Experimental results

By experiment, one obtains for NaMnFeF6 (trigonal, P321, 27 atoms per cell) a cell volume of 354 Å³.
Measurements on CaLa2B10O19 (C2, 64 atoms per cell, diffraction) yield a cell volume of 661 Å³.
By experiment, one obtains for CeMn2Ge2 (ThCr2Si2 type, I4/mmm, 10 atoms per cell, powder, X-ray diffraction) a cell volume of 187 Å³.
Measurements on InI3O9 (R-3, hexagonal axes, 78 atoms per cell, 293 K, diffraction) yield a cell volume of 1170 Å³.
Measurements on Nb3Se12I (P4/mnc, 64 atoms per cell, diffraction) yield a cell volume of 1720 Å³.
By experiment, one obtains for MgS (face-centred cubic, Fm-3m, 8 atoms per cell) a cell volume of 140 Å³.
Measurements on PuH12Br3O6 (P2/c, 44 atoms per cell, 141 K, diffraction) yield a cell volume of 558 Å³.
Measurements on KMnF3 (Pm-3m, 5 atoms per cell, 293 K, diffraction) yield a cell volume of 73 Å³.